Simulation summary

scheelite-type sodium metaperiodate (NaIO4) (I4_1/a, no. 88) was studied in r2SCAN, where its constant-volume heat capacity (Cv, 50 K) equals 28.2 J/(mol K), its constant-volume heat capacity (Cv, 100 K) equals 63.6 J/(mol K), its constant-volume heat capacity (Cv, 200 K) equals 98.4 J/(mol K), its constant-volume heat capacity (Cv, 298 K) equals 115.8 J/(mol K), its constant-volume heat capacity (Cv, 600 K) equals 138.0 J/(mol K) and its constant-volume heat capacity (Cv, 1000 K) equals 145.2 J/(mol K).
Sn8Au2Pd3 (Cmmm, no. 65) was studied in r2SCAN, where its formation energy relative to the convex hull equals 132 meV per atom, its cohesive energy (E_coh) equals 3.63 eV/atom, its N(EF) equals 0.45 per eV per atom, its Sommerfeld constant without mass enhancement equals 13.8 mJ/(mol K²), its density equals 9.30 g/cc and its energy of formation including the spin-orbit interaction equals -0.146 eV/atom.
Within r2SCAN, Rh4MnSr2Ge3 (P-4m2, no. 115) is found to have a formation energy relative to the convex hull of 12 meV per atom, a cohesive energy (E_coh) of 4.75 eV/atom, a N(EF) of 0.38 per eV per atom, a Sommerfeld constant without mass enhancement of 8.9 mJ/(mol K²) and a density of 7.64 g/cc.
BiMg23La6 (Fm-3m, no. 225) was studied in r2SCAN, quasi-harmonic to first order, at constant pressure, with the electrons' part, if any, where its r2SCAN isobaric heat capacity at room temperature equals 735 J/(mol K).
SnAgAu2 (P4/mmm, no. 123) was studied in PBEsol, where its lowest Γ-point phonon frequency excluding acoustic modes (imaginary reported as negative) equals 60.10 cm⁻¹, its mean linear expansion coefficient α at room temperature equals 17.81 ppm/K, its mean Gruneisen parameter ⟨γ⟩ (300 K) equals 2.788, its Cp(300 K) equals 103.24 J/(mol K) and its entropy S at T = 298.15 K equals 198.44 J/(mol K).
In experiments on AlPt3 (P4/mbm), the formation enthalpy is -280 kJ/mol, or -0.7255 eV/atom (quoted from the de Boer 1988 and Pretorius 1991 compilations). In experiments on AlPt3 (phase not stated), the density is 17.453 g/cm³ (X-ray). Within r2SCAN, AlPt3 (P4/mbm, no. 127) is found to have a formation energy relative to the convex hull of 0.0 meV per atom, a cohesive energy (E_coh) of 5.89 eV/atom, a N(EF) of 0.51 per eV per atom, a Sommerfeld constant without mass enhancement of 4.84 mJ/(mol K²), a density of 17.23 g/cc and an energy of formation including the spin-orbit interaction of -0.706 eV/atom.
PdCu12Au3 (P4/mmm) was studied in r2SCAN, where its formation energy relative to the convex hull equals 0.0 meV per atom, its cohesive energy (E_coh) equals 3.88 eV/atom, its N(EF) equals 0.23 per eV per atom, its Sommerfeld constant without mass enhancement equals 8.5 mJ/(mol K²), its density equals 11.79 g/cc and its energy of formation including the spin-orbit interaction equals -0.070 eV/atom.
Within PBEsol+DMFT, a (10-11) slab of hcp elemental ruthenium (Ru) (4.1-Å-thick slab) is found to have an electronic heat capacity coefficient of 3.300 mJ/(mol K²).
Within r2SCAN+rVV10, 6R-tantalum(IV) selenide (TaSe2) is found to have a vib. entropy (50 K) of 11.4 J/(mol K), a vib. entropy (100 K) of 36.0 J/(mol K), a vib. entropy (200 K) of 76.8 J/(mol K), a vib. entropy (298 K) of 104.1 J/(mol K), a vib. entropy (600 K) of 154.8 J/(mol K) and a vib. entropy (1000 K) of 192.9 J/(mol K).
W5Ta3 (Im-3m, no. 229) was studied in PBEsol, where its lowest Γ-point phonon frequency excluding acoustic modes (imaginary reported as negative) equals 142.2 cm⁻¹, its mean linear expansion coefficient α at room temperature equals 4.979 ppm/K, its mean Gruneisen parameter ⟨γ⟩ (300 K) equals 1.710, its Cp(300 K) equals 194.08 J/(mol K) and its entropy S at T = 298.15 K equals 268.72 J/(mol K).
Within r2SCAN, IrCoMo2 (Pmm2, no. 25) is found to have a formation energy relative to the convex hull of 95 meV per atom, a cohesive energy (E_coh) of 5.85 eV/atom, a N(EF) of 0.78 per eV per atom, a Sommerfeld constant without mass enhancement of 7.40 mJ/(mol K²), a density of 13.1 g/cc and an energy of formation including the spin-orbit interaction of -0.077 eV/atom.
Within r2SCAN+rVV10, amorphous Si21B35C44 (ρ = 2.629 g/cm³) (remark: a learned potential made the glass) is found to have a S_vib(300 K) of 0.977 k_B per atom and a zero-point vibrational energy of 120 meV per atom.
Within PBEsol+DMFT, ZrTiGe (P-62m) is found to have an electronic heat capacity coefficient of 4.716 mJ/(mol K²).
Within PBEsol+DMFT, Ni5Cu5Co2 (C2/m, no. 12) (at the lattice parameters of Co2Pt5Ni5) is found to have an electronic heat capacity coefficient of 255.6 mJ/(mol K²).
Sc2Ti4C3 (C2/m) (on the lattice of Zr4Sc2C3) was studied in PBEsol+DMFT, where its electronic heat capacity coefficient equals 19.170 mJ/(mol K²).
Within PBEsol+DMFT, ScNi4Au (F-43m) is found to have an electronic heat capacity coefficient of 25.206 mJ/(mol K²).
RuAsTe (P2_1/c, no. 14) was studied in r2SCAN, where its constant-volume heat capacity (Cv, 50 K) equals 15.3 J/(mol K), its constant-volume heat capacity (Cv, 100 K) equals 43.5 J/(mol K), its constant-volume heat capacity (Cv, 200 K) equals 64.2 J/(mol K), its constant-volume heat capacity (Cv, 298 K) equals 69.9 J/(mol K), its constant-volume heat capacity (Cv, 600 K) equals 73.5 J/(mol K) and its constant-volume heat capacity (Cv, 1000 K) equals 74.4 J/(mol K).
dithallium chromate (Tl2CrO4) (C2/m, no. 12) was studied in r2SCAN, where its constant-volume heat capacity (Cv, 50 K) equals 68.6 J/(mol K), its constant-volume heat capacity (Cv, 100 K) equals 95.2 J/(mol K), its constant-volume heat capacity (Cv, 200 K) equals 123.2 J/(mol K), its constant-volume heat capacity (Cv, 298 K) equals 139.3 J/(mol K), its constant-volume heat capacity (Cv, 600 K) equals 161.7 J/(mol K) and its constant-volume heat capacity (Cv, 1000 K) equals 169.4 J/(mol K).
Within r2SCAN, niobium dioxide fluoride (NbO2F) (Cc, no. 9) is found to have a constant-volume heat capacity (Cv, 50 K) of 13.2 J/(mol K), a constant-volume heat capacity (Cv, 100 K) of 36.0 J/(mol K), a constant-volume heat capacity (Cv, 200 K) of 64.8 J/(mol K), a constant-volume heat capacity (Cv, 298 K) of 78.4 J/(mol K), a constant-volume heat capacity (Cv, 600 K) of 92.4 J/(mol K) and a constant-volume heat capacity (Cv, 1000 K) of 96.8 J/(mol K).
NiTa3 (Pm-3n, no. 223) (at the lattice parameters of Ta3Pd) was studied in PBEsol+DMFT, where its electronic heat capacity coefficient equals 8.492 mJ/(mol K²).
Within PBEsol+DMFT, Ni4Cu4Ru (I4/mmm, no. 139) is found to have an electronic heat capacity coefficient of 80.514 mJ/(mol K²).
Within a learned potential, harmonic, at constant volume, without any electrons' part, on a structure that the potential relaxed and DFT didn't, Ir4Ti3HfGeSb3 (P-4m2, no. 115) is found to have a MLIP harmonic CV(298 K) of 281 J/(mol K).
Within r2SCAN, ScGe3 (Cmcm, no. 63) is found to have a formation energy relative to the convex hull of 63 meV per atom, a cohesive energy (E_coh) of 4.30 eV/atom, a N(EF) of 0.31 per eV per atom, a Sommerfeld constant without mass enhancement of 2.96 mJ/(mol K²) and a density of 5.91 g/cc.
Within r2SCAN+rVV10, PtNb2Se4S2 (C2/m, no. 12) is found to have a formation energy relative to the convex hull of 36 meV per atom, a cohesive energy (E_coh) of 4.93 eV/atom, a N(EF) of 0.16 per eV per atom, a Sommerfeld constant without mass enhancement of 3.33 mJ/(mol K²), a density of 6.56 g/cc and an energy of formation including the spin-orbit interaction of -0.857 eV/atom.
SnNaCs2Sb2 (Ibam, no. 72) was studied in r2SCAN+rVV10, where its formation energy relative to the convex hull equals 0.0 meV per atom, its cohesive energy (E_coh) equals 2.50 eV/atom, its N(EF) equals 0.23 per eV per atom, its Sommerfeld constant without mass enhancement equals 3.30 mJ/(mol K²), its density equals 4.56 g/cc and its energy of formation including the spin-orbit interaction equals -0.546 eV/atom.
NiPt9Ga2 (P4/mmm) was studied in r2SCAN, where its formation energy relative to the convex hull equals 40 meV per atom, its cohesive energy (E_coh) equals 5.43 eV/atom, its N(EF) equals 0.86 per eV per atom, its Sommerfeld constant without mass enhancement equals 24.4 mJ/(mol K²), its density equals 18.34 g/cc and its energy of formation including the spin-orbit interaction equals -0.290 eV/atom.
Within r2SCAN, Sc2Ir (Fd-3m) is found to have a vib. entropy (50 K) of 13.5 J/(mol K), a vib. entropy (100 K) of 38.7 J/(mol K), a vib. entropy (200 K) of 79.2 J/(mol K), a vib. entropy (298 K) of 106.5 J/(mol K), a vib. entropy (600 K) of 157.2 J/(mol K) and a vib. entropy (1000 K) of 195.0 J/(mol K).
RuMg3 (P6_3/mmc, no. 194) was studied in PBEsol+DMFT, where its electronic heat capacity coefficient equals 5.980 mJ/(mol K²).
As measured, NiNbP2 (orthorhombic, Pnma) has a density of 6.25 g/cm³ (directly measured density). NiNbP2 (P6_3/mmc, no. 194) was studied in r2SCAN, where its formation energy relative to the convex hull equals 0.0 meV per atom, its cohesive energy (E_coh) equals 5.28 eV/atom, its N(EF) equals 0.39 per eV per atom, its Sommerfeld constant without mass enhancement equals 3.64 mJ/(mol K²) and its density equals 6.32 g/cc.
Within r2SCAN, Al4PtMg (Cmcm, no. 63) is found to have a formation energy relative to the convex hull of 51 meV per atom, a cohesive energy (E_coh) of 4.10 eV/atom, a N(EF) of 0.28 per eV per atom, a Sommerfeld constant without mass enhancement of 3.96 mJ/(mol K²), a density of 5.15 g/cc and an energy of formation including the spin-orbit interaction of -0.468 eV/atom.
Within r2SCAN, ZrTiCo (P21/m) is found to have a formation energy relative to the convex hull of 147 meV per atom, a cohesive energy (E_coh) of 5.16 eV/atom, a N(EF) of 0.82 per eV per atom, a Sommerfeld constant without mass enhancement of 5.82 mJ/(mol K²) and a density of 6.42 g/cc.
Within PBEsol, copper indium disulfide (CuInS2) (R3m, no. 160) is found to have a lowest Γ-point phonon frequency excluding acoustic modes (imaginary reported as negative) of 41.12 cm⁻¹, a mean linear expansion coefficient α at room temperature of 8.015 ppm/K, a linear thermal expansion coefficient perpendicular to the c axis at room temperature of 7.588 ppm/K, an αc at room temperature of 8.870 ppm/K, a mean Gruneisen parameter ⟨γ⟩ (300 K) of 0.935 and a Cp(300 K) of 92.44 J/(mol K).